Computed values

Calculations on monoclinic ordered CdSe0.5S0.5 [Cm, no. 8] with PET-OMAD-S (machine-learned potential) yield a shear modulus (VRH average) of 15.48 GPa, a polycrystalline Young's modulus (Hill) of 42.46 GPa, a maximum phonon frequency at Γ (simulation cell) of 273.2 cm-1, a mixing energy relative to CdSe and CdS in the P63mc structure of 5.443 meV atom⁻¹, a Voigt-Reuss-Hill Poisson ratio ν_VRH of 0.372 and a polycrystalline P-wave velocity of 3.790 km/s.
In experiments on Pb (Fm-3m), the volume is 30.33 Å³/atom (diffraction). With PBEsol, we obtain for Pb [Fm-3m] a cell volume per atom of 30.1 Å³ per atom.
Calculations on orthorhombic NaVCl3 [Pnma, no. 62] with r²SCAN+U yield a calculated band-gap energy of 2.86 eV.
With r2SCAN, we obtain for trigonal PtAu2Al6 [P-3m1, no. 164] a ρ of 7.78 g/cm^3, an energy above the lowest-energy combination of other phases of 8 meV atom⁻¹, an atomisation energy per atom of 4.44 eV/atom and a D(E_F) of 0.32 per eV per atom.
Calculations on trigonal Ga2BP3 [P3m1, no. 156] with PBE (remark: without LO-TO splitting) yield a highest-frequency Γ mode without LO–TO splitting of 708 cm-1.
With r²SCAN+rVV10, we obtain for monoclinic KAgBr3 [C2/m, no. 12] a formation energy from the elements of -1.00 eV/atom.
As measured, unstrained ZnSe (F-43m) has a volume of 22.55 Å³/atom (diffraction). Calculations on zinc-blende ZnSe (-2.4% uniaxial strain parallel to [001]) with PBE yield a cell volume per atom of 24.0 Å³ per atom.
With SevenNet-0 (machine-learned potential), we obtain for Zr3V [Fm-3m] a cell volume per atom of 20.7 Å³ per atom.
Measurements on Li3Sb (Fm-3m) find a smallest direct gap of 3.1 eV (film, optical). With PBE, we obtain for beta-lithium antimonide (under an applied pressure of 3 GPa) a calculated minimum direct band gap of 2.776 eV.
With r²SCAN, of the electrons alone, at long wavelengths, we obtain for VO2F [P21/c] a RI of 2.108 and a birefringence of 0.595.
With r2SCAN, we obtain for orthorhombic ordered Ga0.5In0.5Sb [C222, no. 21] a formation energy from the elements of 0.02 eV/atom.
Calculations on tetragonal Li2IrSn2 [I41/amd, no. 141] with r2SCAN yield a ρ of 7.56 g/cm^3, an atomisation energy per atom of 3.75 eV/atom and a D(E_F) of 0.35 per eV per atom.
Calculations on Ti3Se4 [C2/m] with PET-OMat-S (machine-learned potential) yield a cell volume per atom of 19.8 Å³ per atom.
Experiment gives BN (hexagonal (layered), P63/mmc) a smallest direct gap of 6.42 eV (film, 300 K, photocurrent excitation spectroscopy). With GW (G0W0@PBE), we obtain for c-boron nitride (+1% (001) biaxial strain) a calculated minimum direct band gap of 10.80 eV.
Calculations on orthorhombic Ba2AuAlGe2 [Imm2, no. 44] with PBE yield a cell volume per atom of 28.9 Å³ per atom.
With r2SCAN, we obtain for fluoroperovskite cesium calcium fluoride a cell volume per atom of 18.5 Å³ per atom.